First-principles data

In the lab, unstrained SrTiO3 (cubic perovskite, Pm-3m) shows a highest zone-centre phonon of 546 cm⁻¹ (earlier experimental reports). With r2SCAN+D3(BJ)-ATM, we obtain for cubic SrTiO3 [Pm-3m] (+2.25% shear strain between [110] and [001]) (remark: without LO-TO splitting) a highest zone-center phonon frequency of 550 cm-1.
With r2SCAN+U, we obtain for Ag2MnF6 [C2/m] (remark: has imaginary modes; without LO-TO splitting) a highest zone-center phonon frequency of 583 cm-1.
Calculations on Ba4SbTe2Cl [No. 139] with GGA-PBEsol (remark: without LO-TO splitting) yield a highest zone-center phonon frequency of 113 cm-1.
Calculations on SnV4S8 [No. 216] with r²SCAN (remark: without LO-TO splitting) yield a highest zone-center phonon frequency of 415 cm-1.
With r²SCAN, we obtain for Sr(AsF6)2 [No. 221] (remark: has imaginary modes; without LO-TO splitting) a highest zone-center phonon frequency of 787 cm-1.
With PET-MAD-S 1.6 (machine-learned potential), we obtain for CaMg2P2O8 [No. 147] (remark: without LO-TO splitting) a highest zone-center phonon frequency of 1180 cm-1.
With DFT-LDA, we obtain for WCo7 [Fm-3m] (remark: without LO-TO splitting) a highest zone-center phonon frequency of 303 cm-1.
Calculations on Mo2TiSe6 [C2/m] (on the lattice of Zr2TiSe6) with rVV10 (remark: without LO-TO splitting) yield a highest zone-center phonon frequency of 287 cm-1.
Calculations on Ca3STe2 [No. 139] with PET-OMat-S (machine-learned potential) (remark: without LO-TO splitting) yield a highest zone-center phonon frequency of 242 cm-1.
Calculations on TaIr7 [No. 225] with GFN1-xTB (tight binding) (remark: without LO-TO splitting) yield a highest zone-center phonon frequency of 152 cm-1.
With r²SCAN, we obtain for CaBiO2F [P21/m] (remark: without LO-TO splitting) a highest zone-center phonon frequency of 640 cm-1.
Calculations on Bi4Sb2S3 [No. 164] ((0001) in-plane biaxial strain of +2.25%) with DFT-LDA (remark: without LO-TO splitting) yield a highest zone-center phonon frequency of 212 cm-1.